Computed values

a hydrogen-like model (on r2SCAN's band mass) predicts that beryllium in an interstitial position in pyrochlore Cd2Ta2O7 (remark: a hydrogen-like estimate) has a donor level below the CBM of 0.00 eV and a deepest defect level measured from the nearest band edge of 0.00 eV.
r2SCAN predicts that orthorhombic TiW (Pbcm) has a computed E_gap of 0.00 eV.
r2SCAN+rVV10 predicts that NbMoSeTe3 (P3m1) (+1.5% biaxial strain in the (0001) plane) (remark: doubtful: two programs disagree under rVV10) has an electronic density of states near the Fermi level (within about 0.2 eV) of 0.269 states/eV per atom.
DD-RSH-CAM with spin-orbit coupling gives MgHgSi2N4 (I-4) an offset of the lowest direct gap above the band gap calculated with DD-RSH-CAM of 1.09 eV.
r2SCAN+U predicts that SrMoO3 (Ibam) has a magnetic moment of 0.00 Bohr magnetons per atom.
mBJ gives Ta2FeSi2 (P4/mbm) (at 6 GPa) a computed E_gap of 0.00 eV.
r2SCAN+rVV10 predicts that tetragonal La2Au2Sb (P4/mbm) has a La 5d electron count per atom (filled states) of 2.2, an occupied La 5d band centre relative to EF of -2.86 eV, a La 4f electron count per atom (filled states) of 0.2, an occupied La 4f band centre relative to EF of -2.29 eV, an Au 5d electron count per atom (filled states) of 9.5 and an occupied Au 5d band centre relative to EF of -5.25 eV.
r2SCAN predicts that neutral antisite cobalt on the aluminum sublattice in tetragonal FeCo2Al4 (I4/mmm) (28-atom cell) (remark: doubtful) has an electronic density of states near the Fermi level (within about 0.4 eV) of 0.455 states/eV per atom, a near-EF spin polarization of -21.03 %, a net magnetic moment of the simulation cell (spin only) of 1.837 μ_B and a maximum local spin moment of 1.917 μ_B.
r2SCAN with HSE06 band edges gives the oxygen vacancy in rhombohedral RbDyO2 (R-3m) (remark: further charges may be stable) a photoluminescence linewidth at 300 K for recombination of a valence-band hole with the defect in charge state +1 of 0.53 eV.
r2SCAN gives monoclinic Ba5SrO6 (C2/m) a bulk modulus of 78 GPa.
r2SCAN+rVV10 gives trigonal InSb3F18 (P-3c1) a bulk modulus of 24 GPa.
r2SCAN+rVV10 predicts that Al3Si4Sb3 (P3) has a magnetic moment of 0.00 Bohr magnetons per atom.
PBEsol predicts that orthorhombic Y2CrRu2 (Immm) has a ΔEf of -0.14 eV per atom.
perturbation theory (r2SCAN+U) predicts that CuVO4 (Imma) has an electronic contribution to the dielectric constant as entered in AMSET of 8.4.
r2SCAN gives tetragonal BaIrSnGe2 (I4mm) a Sn 5p electron count per atom (filled states) of 2.8, an occupied Sn 5p band centre relative to EF of -3.03 eV, a Ge 4s electron count per atom (filled states) of 1.6, an occupied Ge 4s band centre relative to EF of -8.35 eV, a Ge 4p electron count per atom (filled states) of 2.8 and an occupied Ge 4p band centre relative to EF of -3.05 eV.
Experiment gives TiPtSi (Pnma) a = 6.335, b = 3.801, c = 7.336 Å (powder XRD, on the paper's own axes). r2SCAN predicts that orthorhombic TiPtSi (Pnma) has a lattice constant a of 6.353 Å, a unit-cell edge length b of 3.792 Å and a c-axis lattice parameter of 7.346 Å.
r2SCAN predicts that Sr4Zn3Al3Si17 (R3c) has a magnetic moment of 0.00 Bohr magnetons per atom.
LDA predicts that tetragonal Y2O2Te (I4/mmm) (+1.6% uniaxial strain along [100], other dimensions held) has a total energy per atom referenced to zero strain of 2.770 meV atom⁻¹ and an applied uniaxial stress (σ > 0 for tension) of 3.202 GPa.
r2SCAN gives Rb2CdSnO4 (I-4) a low-frequency dielectric constant of 10.6.
r2SCAN+rVV10 predicts that BaTeF (C2/m) has an energy separation between the two highest valence bands of 0.32 eV.
HSE06 + SOC predicts that holes in the valence band of monoclinic Cu2MgSiSe2S2 (C2) has a thermoelectric power (TEP) at 900 K with doping of 1e+18 per cubic centimetre of 781 μV K⁻¹, a thermoelectric power (TEP) at 900 K with doping of 1e+19 per cubic centimetre of 583 μV K⁻¹, a thermoelectric power (TEP) at 900 K with doping of 1e+20 per cubic centimetre of 387 μV K⁻¹ and a thermoelectric power (TEP) at 900 K with doping of 1e+21 per cubic centimetre of 207 μV K⁻¹.
r2SCAN gives Hf3ZrMn2 (P4/mmm) a magnon bandwidth of 230 meV and a maximum magnon velocity of 33 km/s.
r2SCAN+rVV10 predicts that P-6m2 InSe(0001) on F-43m GaP(111)B has a work of separation of 0.38 J m-2, a minimum interfacial distance of 2.53 Å and an interface dipole potential of -0.69 eV.
r2SCAN gives Zr2TiIr2 (Immm) a Re εr at 633 nm wavelength of 5.5 and an optical dielectric constant (imaginary part, 633 nm) of 22.
r2SCAN gives monoclinic EuMoO4F (P2_1/c) an electron effective mass of 46.00 m₀.
r2SCAN+rVV10 gives monoclinic C8H8Cl2CoN2S2 (C2/c) a rigidity modulus of 9.1 GPa, a Young's modulus of elasticity of 23.5 GPa, a Poisson's ratio of 0.29, a crystallographic density Dx of 1.92 g/cc, an inverse volume compressibility of 12.2 GPa and a universal elastic anisotropy (AU) of 6.5.
r2SCAN+rVV10 gives CrHf3Te8 (R-3m) a Cr spin moment magnitude (with SOC) of 3.11 μ_B.
r2SCAN with HSE06 band edges predicts that ZnSe (110) contacted by RhO2 (remark: this method failed its lab check) has an electron barrier height of 1.96 eV and a hole barrier height of 0.33 eV.
HSE06 predicts that monoclinic BaC2O4·2H2O (P2_1/c) has a computed lowest direct bandgap of 5.11 eV and a computed Eg (with SOC) of 5.09 eV.
LDA gives ZrIr2Si2 (I4/mmm) a V/N of 15.0 Å³ per atom.
r2SCAN gives orthorhombic Sc2Pd5Sn (Pbam) a ρλ product along the least favorable axis of 23.2 ×10⁻¹⁶ Ω m².
r2SCAN predicts that ScPTe (Pnma) has a DOS(EF) (with SOC) of 0.06 per eV per atom.